According to r2SCAN+rVV10, CaVP2Se6 (space group P2/c) has a site magnetic moment (max.) of 2.33 μB, a saturation magnetization of 0.00 T and a ferromagnetic stabilization energy relative to the lowest competing magnetic order of -117 meV per magnetic atom. According to r2SCAN, Co3B (space group I-4) has a site magnetic moment (max.) of 1.77 μB, a saturation magnetization of 1.43 T, a Fermi-level spin polarization magnitude of 61 % and a ferromagnetic stabilization energy relative to the lowest competing magnetic order of 80 meV per magnetic atom. In experiments on Co3B (Fe3C type, Pnma), the saturation moment per atom is 0.833 μB. In experiments on Co3B (Pnma), the ordered moment is 1.116 μB (for Co, saturation magnetization). According to r2SCAN, τ-manganese aluminum has a site magnetic moment (max.) of 3.17 μB, a saturation magnetization of 0.00 T, a Fermi-level spin polarization magnitude of 0.0 % and a ferromagnetic stabilization energy relative to the lowest competing magnetic order of -48 meV per magnetic atom. In the lab, MnAl (phase not stated) shows a saturation magnetisation of 0.704 T. In the lab, MnAl (τ, P4/mmm) shows an ordered moment of 1.94 μB (for Mn). At the r2SCAN+U level, K3NiF6 (potassium hexafluoronickelate(III)) (space group P2_1/c) (remark: the magnetic order is undecided) shows a site magnetic moment (max.) of 0.90 μB, a saturation magnetization of 0.07 T and a ferromagnetic stabilization energy relative to the lowest competing magnetic order of 0.0 meV per magnetic atom.